Computed values

Formula & Symmetry & Case & Functional & Remark & Result & experiment \\
\hline
Ga₂O₄Sr & P2₁/c & gallium-on-strontium antisite defect, site multiplicity 4, Wyckoff letter e, coordinates 0.22 0.61 0.23 & r²SCAN with HSE06 band edges & - & (+1/0) donor level above the valence band 2.79 eV; (+1/0) donor level below the conduction band 1.74 eV; (0/−1) acceptor level above the valence band 3.15 eV; (0/−1) acceptor level below the conduction band 1.38 eV & - \\
TiAl-ended Ti₃AlC(111) (antiperovskite structure) with a rhodium(111) overlayer & - & - & r²SCAN+rVV10 & this method failed its lab check & interface separation energy 5.95 J/m^2; work of adhesion (capped at twice the metal surface energy) 5.34 J/m^2; wetting angle 0 ° & - \\
C₁₆H₁₆ & P2₁/c & - & r²SCAN+rVV10 & - & average volume per atom 8.2 Å^3/atom & volume = 8.82 Å³/atom (296 K, diffraction) \\
GaInO₆Zn₃ & R3m & indium-on-zinc antisite defect, 3a site at x = 0, y = 0, z = 0.52, growth conditions giving the lowest defect formation energy & r²SCAN with HSE06 band edges & further charges may be stable & defect formation energy ΔHD,q (q = +1, EF = EV) -2.38 eV & - \\
wurtzite-stannite Cu₂GeS₄Zn & - & - & mTASK & - & calculated band gap 1.60 eV & band gap = 2.04 eV (orthorhombic) \\
EuLaP₄Pd₄ & P4/mmm & - & r2SCAN & - & N_5d(EF) of La in states/(eV·La atom) 0.35; N_4f(EF) of La in states/(eV·La atom) 0.093; N_5d(EF) of Eu in states/(eV·Eu atom) 0.24; N_4f(EF) of Eu in states/(eV·Eu atom) 1.27; N_4d(EF) of Pd in states/(eV·Pd atom) 0.26; N_3p(EF) of P in states/(eV·P atom) 0.28 & - \\
KCuS & Pnma & interstitial Cu, in the growth that favours it most & r²SCAN+rVV10 with HSE06 band edges & - & E_form (EF at midgap) 1.46 eV & - \\
F₁₀Mn₃Rb₄ & I4/mmm & - & r²SCAN + SOC & - & magnetic anisotropy energy density 0.024 MJ/m³; magnetic anisotropy energy (MAE) 0.014 meV per magnetic atom & - \\